First-principles data

| Compound | Symmetry | System | Theory | Result | experimental value |
|---|---|---|---|---|---|
| TaPtSi | Pnma | - | PET-OMAD-S (machine-learned potential) | bulk elastic modulus 214 GPa | - |
| strontium lanthanum silver germanide SrLaAg2Ge2 | No. 164 | - | r2SCAN meta-GGA | ⟨V_Bader⟩(Sr) 20.1 Å³; ⟨V_Bader⟩(La) 23.0 Å³; ⟨V_Bader⟩(Ag) 25.1 Å³; ⟨V_Bader⟩(Ge) 28.3 Å³ | - |
| BaCr2O4 | Pmmn | at 600 K | r²SCAN+U | 50% quantile of the κL-weighted phonon frequency distribution for a 100 nm grain size 175 cm^-1; 90% quantile of the κL-weighted phonon frequency distribution for a 100 nm grain size 296 cm^-1 | - |
| intermetallic Sc3Zn4Ga4 | No. 71 | - | r2SCAN meta-GGA | bulk elastic modulus 89 GPa | - |
| Ni3RuPt | P-1 | - | r2SCAN meta-GGA | electric field gradient Vzz at Ru 3.43 ×10²¹ V/m²; absolute value of the nuclear quadrupole coupling constant of ruthenium 38.2 MHz; Ru NQR frequency ν_NQR (highest line) 11.1 MHz | - |
| nickel palladium selenide NiPdSe2 | No. 2 | - | r2SCAN meta-GGA | net magnetic moment μ 0.00 μB per atom | - |
| K2Mg2PoO6 | C2/m | - | r²SCAN shifted to the HSE06 gap | direct absorption onset at α = 1 μm⁻¹ 3.87 eV; computed absorption onset energy minus bandgap 0.42 eV; direct absorption onset at α = 10 μm⁻¹ 4.00 eV; coefficient of direct absorption for 589 nm light 0.00 per μm; η_max of an ideal 0.5 μm thick solar cell (direct transitions only) 0.2 % | - |
| magnesium telluride (MgTe) | No. 216 | uniaxial [111] strain of -4.5%, laterally clamped | DFT (PBEsol) | computed minimum vertical band gap 2.334 eV | unstrained MgTe (F-43m): band gap 3.5 eV (quoted in the Experimental column of Table 1) |